Benchmark for alpha-GaF3

Density
- calculated, r²SCAN+U: 4.57 g/cm³
- calculated, DFT-PBEsol: 4.462 g/cm³
- calculated, DFT-r2SCAN: 4.563 g/cm³
- calculated, r²SCAN+rVV10: 4.73 g/cm³
- calculated, DFT-PBE: 4.204 g/cm³
- calculated, DFT-HSE06: 4.303 g/cm³
- calculated, optB86b-vdW: 4.56 g/cm³
- calculated, HSE06+D3: 4.52 g/cm³
- measured: 4.475 g/cm³

Entropy at 300 K
- calculated, PET-OMAD-S (machine-learned potential): 88.16 J/(K mol GaF3)
- calculated, DFT-PBEsol: 86.96 J/(K mol GaF3)
- measured: 96 J/(mol K) (standard entropy, 298.15 K)

Bulk modulus
- calculated, DFT-PBE: 36 GPa
- calculated, r²SCAN+rVV10: 52 GPa
- calculated, PET-OMAD-S (machine-learned potential): 35.82 GPa
- calculated, PET-MAD-S 1.6 (machine-learned potential): 41.52 GPa
- calculated, r²SCAN+U: 43 GPa
- calculated, DFT-PBEsol: 39.91 GPa
- calculated, optB88-vdW: 63.08 GPa
- calculated, DFT-r2SCAN: 43 GPa
- calculated, PET-OMat-S+D3(BJ) (machine-learned potential): 42.48 GPa
- measured: 28 GPa (powder, angle-dispersive X-ray diffraction up to 10 GPa)

Heat capacity at 300 K
- calculated, DFT-PBEsol: 83.12 J/(K mol GaF3)
- calculated, first-order quasi-harmonic phonons in HSE06 (with r²SCAN's k-mesh correction): 83.2 J/(K mol GaF3)
- calculated, PET-OMAD-S (machine-learned potential): 83.68 J/(K mol GaF3)
- calculated, DFT-r2SCAN: 82 J/(K mol GaF3)
- measured: 88.8 J/(mol K) (heat capacity)